Simulation summary

At the PET-MAD-S 1.6 (machine-learned potential) level, orthorhombic InAlAsSb in Pmm2, orthorhombic (-3.6% biaxial strain in (100), no Poisson relaxation) shows an energy relative to the unstrained cell of 32.47 meV/atom and a mean in-plane stress, positive in tension of -5.382 GPa.
According to r2SCAN meta-GGA, BaTi2O5 in Pnma (remark: without LO-TO splitting) has a highest zone-center phonon frequency of 905 cm⁻¹. As measured, BaTi2O5 (C2) has a highest zone-centre phonon of 881.5 cm⁻¹ (confocal Raman).
According to r2SCAN meta-GGA, norbergite-type Al3BO6 has a formation energy of -3.14 eV per atom.
According to r2SCAN meta-GGA, amorphous Zr67W28Ir5 (remark: a learned potential made the glass; some cells are partly ordered) has a density of 9.79 g/cm³.
At the BLYP level, tetragonal ordered Hg0.6Zn0.4Te in I-4m2, tetragonal shows a lowest optical phonon at the zone centre (negative if imaginary) of 22.34 cm⁻¹.
According to r2SCAN meta-GGA, Ca2SiO4 in P21/m has a mean electron effective mass of 0.48 electron masses.
According to r2SCAN meta-GGA, monoclinic Ti2MoC2 in C2/m, monoclinic has a mean interband ε2 from 800 to 2500 nm of 36.
According to r²SCAN+U, trigonal AcScNpO6 in P-31c, trigonal has a site moments (Np) of 1.05 μB and a site moments (O) of -0.05 μB.
At the rVV10 level, orthorhombic UO2Br in Cmcm, orthorhombic (+1.6% strain applied along the [100] axis) shows a lattice constant a of 4.236 Å, a lattice constant b of 20.10 Å, a lattice constant c of 4.018 Å, a density of 6.794 g/cm³, a mean distance to the nearest neighbour of 2.350 Å and a shortest distance from Br to its first shell of neighbours of 2.980 Å. Experimentally, UO2Br (Cmcm) has a = 4.106, b = 20.2, c = 3.98 Å (diffraction, on the paper's own axes).
At the r²SCAN+rVV10 level, KBiCl6 in P1 shows a distance to the next valence band of 0.31 eV.
At the r²SCAN+rVV10 shifted to the HSE06 gap level, hexagonal Cs4Na2BiP in P-6m2, hexagonal shows a calculated onset above band gap of 0.40 eV, an onset of direct absorption at 10 per μm of 1.72 eV, a direct absorption at 589 nm of 39 per μm and an efficiency of an ideal solar cell 0.5 μm thick by direct absorption of 19.7 %.
According to r²SCAN+rVV10, orthorhombic Sr3Ni in Cmcm, orthorhombic has an electrons per atom (filled shells, Ni 3d) of 9.2 and a band centre from the Fermi level (filled shells, Ni 3d) of -1.22 eV.